{"compound": "NaScTe2", "space_group": "R-3m", "method": "r²SCAN+rVV10, harmonic, at constant volume", "harmonic heat capacity at 298 K by r2SCAN [J/(mol K)]": 96.4}
{"compound": "CaScGeH", "space_group": "P-6m2", "method": "PET-OMAD-S (machine-learned potential)", "lowest optical phonon at the zone centre (negative if imaginary) [cm⁻¹]": 94.10, "mean linear thermal expansion coefficient at 300 K [10⁻⁶/K]": 2.504, "mean Grüneisen parameter at 300 K": 0.227, "heat capacity at constant pressure at 300 K [J/(mol K)]": 80.92, "entropy at 298.15 K [J/(mol K)]": 106.92}
{"compound": "rock-salt RbBr", "space_group": "Fm-3m", "experiment": "linear thermal expansion coefficient 38 10⁻⁶/K (NaCl type), Grüneisen parameter 1.47 (300 K), heat capacity 52.84 J/(mol K) (298 K), standard entropy 109.96 J/(mol K) (298 K)", "method": "DFT (PBE)", "mean linear thermal expansion coefficient at 300 K [10⁻⁶/K]": 43.68, "mean Grüneisen parameter at 300 K": 1.647, "heat capacity at constant pressure at 300 K [J/(mol K)]": 52.66, "entropy at 298.15 K [J/(mol K)]": 111.40}
{"compound": "RuSe2", "space_group": "Pnnm", "experiment": "RuSe2 (Pa-3): linear thermal expansion coefficient 8.87 10⁻⁶/K (powder, 298 K, X-ray diffraction), heat capacity 69.96 J/(mol K) (powder, 298.15 K, adiabatic calorimetry), standard entropy 80.07 J/(mol K) (298.15 K, adiabatic calorimetry from 5 K)", "method": "DFT (PBEsol)", "lowest optical phonon at the zone centre (negative if imaginary) [cm⁻¹]": 125.8, "mean linear thermal expansion coefficient at 300 K [10⁻⁶/K]": 7.002, "mean Grüneisen parameter at 300 K": 1.483, "heat capacity at constant pressure at 300 K [J/(mol K)]": 69.24, "entropy at 298.15 K [J/(mol K)]": 81.93}
{"compound": "rock-salt scandium phosphide (ScP)", "method": "PET-OMAD-S (machine-learned potential)", "mean linear thermal expansion coefficient at 300 K [10⁻⁶/K]": 11.37, "mean Grüneisen parameter at 300 K": 1.664, "heat capacity at constant pressure at 300 K [J/(mol K)]": 44.84, "entropy at 298.15 K [J/(mol K)]": 46.96}
{"compound": "Ra2BaTeO6", "space_group": "R-3", "method": "r²SCAN, harmonic", "ratio of the lowest phonon gap's upper edge to its lower (1 if there is no gap) by r2SCAN": 1.2, "zero-point energy by r2SCAN [meV per atom]": 51.2, "vibrational entropy at 298 K by r2SCAN [J/(mol K)]": 294}
{"compound": "Zr3NbC4", "space_group": "Pm-3m", "method": "DFT (PBEsol)", "mean linear thermal expansion coefficient at 300 K [10⁻⁶/K]": 6.113, "mean Grüneisen parameter at 300 K": 1.839, "heat capacity at constant pressure at 300 K [J/(mol K)]": 152.64, "entropy at 298.15 K [J/(mol K)]": 136.32}
{"compound": "K2LaS4Cl", "space_group": "I-42d", "method": "PBEsol, harmonic", "zero-point energy by PBEsol [meV per atom]": 30.3, "vibrational entropy at 298 K by PBEsol [J/(mol K)]": 293.6, "harmonic heat capacity at 298 K by PBEsol [J/(mol K)]": 186.4}
{"compound": "Y3PbC", "space_group": "Pm-3m", "method": "DFT (PBEsol)", "lowest optical phonon at the zone centre (negative if imaginary) [cm⁻¹]": 89.81, "mean linear thermal expansion coefficient at 300 K [10⁻⁶/K]": 8.764, "mean Grüneisen parameter at 300 K": 1.333, "heat capacity at constant pressure at 300 K [J/(mol K)]": 116.60, "entropy at 298.15 K [J/(mol K)]": 173.55}
{"compound": "hexagonal close-packed zirconium (Zr)", "experiment": "linear thermal expansion coefficient 5.8 10⁻⁶/K (hexagonal, 273 to 373 K), Grüneisen parameter 1.09, heat capacity 25.2 J/(mol K) (hexagonal, 298 K), standard entropy 39 J/(mol K) (298.15 K, evaluated compilation)", "method": "DFT (PBEsol)", "lowest optical phonon at the zone centre (negative if imaginary) [cm⁻¹]": 68.20, "mean linear thermal expansion coefficient at 300 K [10⁻⁶/K]": 5.410, "mean Grüneisen parameter at 300 K": 0.869, "heat capacity at constant pressure at 300 K [J/(mol K)]": 25.00, "entropy at 298.15 K [J/(mol K)]": 40.93}
{"compound": "tetragonal titanium hydride", "experiment": "TiH2 (phase not stated): Sommerfeld coefficient 4.5 mJ/(mol K²)", "method": "PBEsol with the coupling to phonons", "Sommerfeld coefficient γ [mJ/(mol K²)]": 2.58}
{"compound": "LaRhGe", "space_group": "I41md", "method": "PBEsol, harmonic", "ratio of the lowest phonon gap's upper edge to its lower (1 if there is no gap) by PBEsol": 1.28, "zero-point energy by PBEsol [meV per atom]": 22.9, "vibrational entropy at 298 K by PBEsol [J/(mol K)]": 127.5}
{"compound": "CdZnTe2", "space_group": "P-4m2", "method": "PET-OMAD-S (machine-learned potential)", "lowest optical phonon at the zone centre (negative if imaginary) [cm⁻¹]": 44.52, "mean linear thermal expansion coefficient at 300 K [10⁻⁶/K]": 6.888, "mean Grüneisen parameter at 300 K": 0.681, "heat capacity at constant pressure at 300 K [J/(mol K)]": 97.24, "entropy at 298.15 K [J/(mol K)]": 176.60}
{"compound": "ordered Ba0.25Sr0.75Te", "space_group": "Pm-3m", "method": "PET-OMAD-S (machine-learned potential)", "mean linear thermal expansion coefficient at 300 K [10⁻⁶/K]": 19.05, "mean Grüneisen parameter at 300 K": 1.784, "heat capacity at constant pressure at 300 K [J/(mol K)]": 50.54, "entropy at 298.15 K [J/(mol K)]": 95.14}
{"compound": "KCdSb", "space_group": "P4/nmm", "method": "PET-OMAD-S (machine-learned potential)", "lowest optical phonon at the zone centre (negative if imaginary) [cm⁻¹]": 40.62, "mean linear thermal expansion coefficient at 300 K [10⁻⁶/K]": 29.33, "thermal expansion coefficient across the c axis at 300 K [10⁻⁶/K]": 31.70, "thermal expansion coefficient along the c axis at 300 K [10⁻⁶/K]": 24.57, "mean Grüneisen parameter at 300 K": 1.513, "heat capacity at constant pressure at 300 K [J/(mol K)]": 76.38}
{"compound": "rock-salt cesium chloride (CsCl)", "space_group": "Fm-3m", "experiment": "CsCl (CsCl structure, Pm-3m): heat capacity 52.46 J/(mol K) (299 K); CsCl (Pm-3m): linear thermal expansion coefficient 46 10⁻⁶/K, Grüneisen parameter 1.98 (298.15 K, thermodynamic), standard entropy 101 J/(mol K) (298.15 K, evaluated compilation)", "method": "DFT (PBEsol)", "mean linear thermal expansion coefficient at 300 K [10⁻⁶/K]": 35.20, "mean Grüneisen parameter at 300 K": 1.580, "heat capacity at constant pressure at 300 K [J/(mol K)]": 51.68, "entropy at 298.15 K [J/(mol K)]": 104.50}
{"compound": "carobbiite (potassium fluoride) (KF)", "experiment": "linear thermal expansion coefficient 31.4 10⁻⁶/K (300 K), Grüneisen parameter 1.52 (NaCl structure, from thermal data), heat capacity 48.98 J/(mol K) (298.15 K), standard entropy 66.6 J/(mol K) (298.15 K, evaluated compilation)", "method": "DFT (PBE)", "mean linear thermal expansion coefficient at 300 K [10⁻⁶/K]": 36.33, "mean Grüneisen parameter at 300 K": 1.628, "heat capacity at constant pressure at 300 K [J/(mol K)]": 50.02, "entropy at 298.15 K [J/(mol K)]": 69.04}
{"compound": "sodium hafnate (Na2HfO3)", "space_group": "Immm", "method": "PBEsol, harmonic", "ratio of the lowest phonon gap's upper edge to its lower (1 if there is no gap) by PBEsol": 1, "zero-point energy by PBEsol [meV per atom]": 57.3, "vibrational entropy at 298 K by PBEsol [J/(mol K)]": 126.6, "harmonic heat capacity at 298 K by PBEsol [J/(mol K)]": 122.4}
{"compound": "AlB2-type lutetium diboride (LuB2)", "space_group": "P6/mmm", "method": "PBEsol, harmonic", "ratio of the lowest phonon gap's upper edge to its lower (1 if there is no gap) by PBEsol": 1.94, "zero-point energy by PBEsol [meV per atom]": 78.2, "vibrational entropy at 298 K by PBEsol [J/(mol K)]": 49.8}
{"compound": "BeNiF6", "space_group": "R-3", "method": "r²SCAN+U, harmonic, at constant volume", "harmonic heat capacity at 298 K by r2SCAN+U [J/(mol K)]": 153.6}
{"compound": "CaAgSb", "space_group": "P63mc", "system": "temperature: 300", "experiment": "CaAgSb (Pnma): volume 24.75 Å³/atom (diffraction)", "method": "PET-OMAD, anharmonic (SCPH), at 300 K (on a structure that the potential relaxed and DFT didn't)", "volume at 300 K by SCPH in a learned potential [Å³ per atom]": 24.43, "vibrational entropy at 300 K by SCPH in a learned potential [J/(mol K)]": 124.8}
{"compound": "LuPtSn", "space_group": "Pnma", "system": "element: Sn", "method": "PBEsol, harmonic, at constant volume", "harmonic heat capacity at 298 K by PBEsol [J/(mol K)]": 72.9}
{"compound": "KCrPO4", "space_group": "Pmn21", "method": "a learned potential, harmonic, at constant volume, on a structure that the potential relaxed and DFT didn't", "harmonic heat capacity at 298 K by a learned potential [J/(mol K)]": 121.8}
{"compound": "rock-salt scandium nitride (ScN)", "experiment": "linear thermal expansion coefficient 8.4 10⁻⁶/K (face-centred cubic, 293 to 1343 K), heat capacity 37.1 J/(mol K) (298.15 K), standard entropy 29.7 J/(mol K) (298.15 K)", "method": "PET-OMAD-S (machine-learned potential)", "mean linear thermal expansion coefficient at 300 K [10⁻⁶/K]": 7.910, "mean Grüneisen parameter at 300 K": 1.652, "heat capacity at constant pressure at 300 K [J/(mol K)]": 37.80, "entropy at 298.15 K [J/(mol K)]": 29.46}
{"compound": "LaRe4Ge2", "space_group": "Cmmm", "system": "element: Ge", "method": "r²SCAN, harmonic", "ratio of the lowest phonon gap's upper edge to its lower (1 if there is no gap) by r2SCAN": 1, "zero-point energy by r2SCAN [meV per atom]": 29.7, "vibrational entropy at 298 K by r2SCAN [J/(mol K)]": 236.6, "mean frequency of Ge's vibrations by r2SCAN [cm⁻¹]": 192, "mean force constant of Ge by r2SCAN [N/m]": 166, "root-mean-square displacement of Ge along one axis at 0 K by r2SCAN [Å]": 0.0363}
{"compound": "rock-salt RbH", "space_group": "Fm-3m", "method": "DFT (LDA)", "remark": "doubtful", "mean linear thermal expansion coefficient at 300 K [10⁻⁶/K]": 29.07, "mean Grüneisen parameter at 300 K": 0.994, "heat capacity at constant pressure at 300 K [J/(mol K)]": 38.88, "entropy at 298.15 K [J/(mol K)]": 60.72}
{"compound": "c-boron arsenide (BAs)", "experiment": "linear thermal expansion coefficient 4.2 10⁻⁶/K (cubic), Grüneisen parameter 0.84 (300 K, from measured expansion), heat capacity 34 J/(mol K) (zincblende, 300 K), standard entropy 31.5 J/(mol K) (298 K)", "method": "DFT (LDA)", "mean linear thermal expansion coefficient at 300 K [10⁻⁶/K]": 3.842, "mean Grüneisen parameter at 300 K": 0.805, "heat capacity at constant pressure at 300 K [J/(mol K)]": 34.04, "entropy at 298.15 K [J/(mol K)]": 31.00}
{"compound": "TbB2C2", "space_group": "P4/mbm", "system": "element: Tb", "method": "PBEsol, harmonic", "ratio of the lowest phonon gap's upper edge to its lower (1 if there is no gap) by PBEsol": 1.36, "zero-point energy by PBEsol [meV per atom]": 108.8, "vibrational entropy at 298 K by PBEsol [J/(mol K)]": 66.5, "mean frequency of Tb's vibrations by PBEsol [cm⁻¹]": 125, "mean force constant of Tb by PBEsol [N/m]": 164, "root-mean-square displacement of Tb along one axis at 0 K by PBEsol [Å]": 0.030}
{"compound": "TmNi2Sn", "space_group": "Fm-3m", "method": "r²SCAN, quasi-harmonic to first order, at constant pressure, with the electrons' part, if any", "heat capacity at constant pressure at 300 K by r2SCAN [J/(mol K)]": 102.4}
{"compound": "KNaTe", "space_group": "P4/nmm", "method": "DFT (PBEsol)", "lowest optical phonon at the zone centre (negative if imaginary) [cm⁻¹]": 58.78, "mean linear thermal expansion coefficient at 300 K [10⁻⁶/K]": 31.61, "thermal expansion coefficient across the c axis at 300 K [10⁻⁶/K]": 39.42, "mean Grüneisen parameter at 300 K": 1.450, "heat capacity at constant pressure at 300 K [J/(mol K)]": 75.99, "entropy at 298.15 K [J/(mol K)]": 133.77}
{"compound": "CaZnSbF", "space_group": "P4/nmm", "method": "DFT (PBEsol)", "lowest optical phonon at the zone centre (negative if imaginary) [cm⁻¹]": 47.96, "mean linear thermal expansion coefficient at 300 K [10⁻⁶/K]": 19.00, "mean Grüneisen parameter at 300 K": 1.562, "heat capacity at constant pressure at 300 K [J/(mol K)]": 97.04, "entropy at 298.15 K [J/(mol K)]": 143.92}
{"compound": "LiWH4", "space_group": "I41/amd", "system": "element: H", "method": "PET-MAD, harmonic, at constant volume, on a structure that the potential relaxed and DFT didn't", "harmonic heat capacity at 298 K by a learned potential [J/(mol K)]": 57.0}